DFT results

Formula; Symmetry; Case; Functional; Remark; Result; measured
rhombohedral ordered Ge0.25Si0.75; R-3m; -; HSE06; -; "a-axis lattice thermal conductivity at 300 K (BTE, HSE06) 75.63 W m⁻¹ K⁻¹; κ_ph,b (300 K, HSE06 BTE) 75.63 W m⁻¹ K⁻¹; BTE-predicted c-direction phonon thermal conductivity κ_ph at 300 K in HSE06 46.95 W m⁻¹ K⁻¹; phonon mean free path at 50% cumulative lattice thermal conductivity at 300 K (BTE, HSE06) 447.2 nm; direction-averaged LTC in the isotopically pure limit at 300 K (phonon BTE at the HSE06 level) 76.03 W m⁻¹ K⁻¹; four-phonon scattering fraction for heat-carrying phonons at 300 K (BTE, HSE06) 7.0 %"; Ge0.25Si0.75 (alloy, amorphous): thermal conductivity 0.76 W/(m K) (298 K, cross-plane, sputtered film)
monoclinic lanthanum phosphate; P2_1/c; -; r2SCAN; -; "aggregate shear modulus 53.5 GPa; E_iso 139 GPa; aggregate Poisson's ratio 0.300; elastic stiffness constant C11 252 GPa; elastic stiffness constant C12 74.2 GPa; elastic stiffness constant C13 71.2 GPa"; shear modulus 58 GPa (polycrystal), Young's modulus 133 GPa (monazite), Poisson's ratio 0.28 (monazite)
monoclinic gallium(III) oxide; -; defect pair of a substitutional fluorine impurity at the oxygen site and the oxygen self-interstitial; HSE06; "the host may rearrange around F_O–O_i(+1); F_O–O_i(-1) has rearranged away from the named sites"; "transition level (+1/−1) above E_v 1.97 eV; transition level (+1/−1) below E_c 2.22 eV"; -
cubic ScPdCoGa; F-43m; -; WC; not the ground state; formation enthalpy -0.63 eV per atom; -
rhombohedral Ag2SnCl6; R-3; -; r²SCAN+rVV10; -; "F_vib(50 K) 26 meV/atom; F_vib(100 K) 20 meV/atom; F_vib(200 K) -5 meV/atom; F_vib(298 K) -41 meV/atom; F_vib(600 K) -194 meV/atom; F_vib(1000 K) -457 meV/atom"; -
monoclinic Ni2ScTe3; P2_1/m; -; r²SCAN+rVV10; -; "n(Te 5p) per atom summed over filled states 4.4; centroid of the occupied Te 5p PDOS (E_F = 0) -3.09 eV"; -
C2/m Al2O3(100) on P63mc CdBr2(0001) [4H polytype]; -; -; r²SCAN+rVV10; -; "separation work 0.24 J/m2; shortest interatomic distance across the interface 3.22 Å; interface dipole potential step ΔV 0.02 eV"; -
Zr6Bi2Te; Amm2; -; r2SCAN; -; atomic volume 23.5 Å³/atom; -